Computed values

With r2SCAN meta-GGA, we obtain for zircon-type ScPO₄ (T/K = 600) a lattice thermal conductivity κ_L in the a direction of 7.0 W/m·K, a κ_ph ∥ b of 7.0 W/m·K and a c-axis phonon thermal conductivity k_ph of 11 W/m·K.
With r2SCAN meta-GGA, we obtain for BaRh₂Ge₄S₆ (Pbca, No. 61) (T/K = 300) a lattice thermal conductivity κ_L in the a direction of 4.5 W/m·K, a κ_ph ∥ b of 2.4 W/m·K and a c-axis phonon thermal conductivity k_ph of 3.9 W/m·K.
Calculations on Y₂TeSe₂ (Immm, No. 71) (T/K = 600) with r²SCAN+rVV10 yield a phonon thermal conductivity (κ_ph) of 2.2 W/m·K, a κ_L (isotopically pure) of 2.2 W/m·K, a lattice thermal conductivity at a grain size of 100 nm of 1.8 W/m·K, a lattice heat diffusivity of 1.7 mm²/s, a volumetric heat capacity at constant volume of 1.30 MJ/(m³ K) and a heat-capacity-weighted mean anharmonic linewidth relative to frequency (%) of 6.9.
Calculations on Ga₂TeSeS (Cc, No. 9) (T/K = 600) with r²SCAN+rVV10 yield a phonon thermal conductivity (κ_ph) of 1.2 W/m·K, a κ_L (isotopically pure) of 1.2 W/m·K, a lattice thermal conductivity at a grain size of 100 nm of 0.87 W/m·K, a lattice heat diffusivity of 0.77 mm²/s, a volumetric heat capacity at constant volume of 1.54 MJ/(m³ K) and a heat-capacity-weighted mean anharmonic linewidth relative to frequency (%) of 4.1.
With r2SCAN meta-GGA, we obtain for PbZr₃O₈ (I4̄2m, No. 121) (T/K = 300) a phonon thermal conductivity (κ_ph) of 2.1 W/m·K, a κ_L (isotopically pure) of 2.1 W/m·K, a lattice thermal conductivity at a grain size of 100 nm of 2.0 W/m·K, a lattice heat diffusivity of 0.76 mm²/s, a volumetric heat capacity at constant volume of 2.73 MJ/(m³ K) and a heat-capacity-weighted mean anharmonic linewidth relative to frequency (%) of 7.7.
Calculations on α-SnSe (Pnma) (at 300 K) with r²SCAN+rVV10 yield a lattice thermal conductivity κ_L in the a direction of 0.96 W/m·K, a κ_ph ∥ b of 3.0 W/m·K and a c-axis phonon thermal conductivity k_ph of 1.4 W/m·K. In experiments on it, the thermal conductivity is 0.02 W/(cm K) (orthorhombic distorted rock salt, 300 K) and the thermal conductivity is 1.7 W/(m K) (along c, 300 K, PPMS thermal transport option and laser flash).
Calculations on CaNbSbO₆ (P3̄1c, No. 163) (T/K = 600) with r2SCAN meta-GGA yield a phonon thermal conductivity (κ_ph) of 3.2 W/m·K, a κ_L (isotopically pure) of 3.2 W/m·K, a lattice thermal conductivity at a grain size of 100 nm of 2.6 W/m·K, a lattice heat diffusivity of 1.1 mm²/s, a volumetric heat capacity at constant volume of 2.85 MJ/(m³ K) and a heat-capacity-weighted mean anharmonic linewidth relative to frequency (%) of 4.5.
With r2SCAN meta-GGA, we obtain for CaSi₂B₂O₈ (P1̄, No. 2) (T/K = 600) a lattice thermal conductivity κ_L in the a direction of 3.1 W/m·K, a κ_ph ∥ b of 2.9 W/m·K and a c-axis phonon thermal conductivity k_ph of 3.0 W/m·K.
With r²SCAN+rVV10, we obtain for Ca2P2Se6 (R-3) (at 600 K) a phonon thermal conductivity (κ_ph) of 1.2 W/m·K, a κ_L (isotopically pure) of 1.2 W/m·K, a lattice thermal conductivity at a grain size of 100 nm of 0.97 W/m·K, a lattice heat diffusivity of 0.77 mm²/s, a volumetric heat capacity at constant volume of 1.51 MJ/(m³ K) and a heat-capacity-weighted mean anharmonic linewidth relative to frequency (%) of 3.6.
Calculations on Sr₂Si₂O₅(OH)₂·H₂O (Fdd2, No. 43) (T/K = 300) with r2SCAN meta-GGA yield a phonon thermal conductivity (κ_ph) of 1.7 W/m·K, a κ_L (isotopically pure) of 1.7 W/m·K, a lattice thermal conductivity at a grain size of 100 nm of 1.5 W/m·K, a lattice heat diffusivity of 0.82 mm²/s and a volumetric heat capacity at constant volume of 2.09 MJ/(m³ K).
With r2SCAN meta-GGA, we obtain for CuNb₂O₆ (C2, No. 5) (T/K = 300) a lattice thermal conductivity κ_L in the a direction of 1.8 W/m·K, a κ_ph ∥ b of 2.2 W/m·K and a c-axis phonon thermal conductivity k_ph of 2.6 W/m·K.
Calculations on Sr₂CaS₃ (P3̄m1, No. 164) (T/K = 600) with r²SCAN+rVV10 yield a lattice thermal conductivity κ_L in the a direction of 4.1 W/m·K, a κ_ph ∥ b of 4.1 W/m·K and a c-axis phonon thermal conductivity k_ph of 3.6 W/m·K.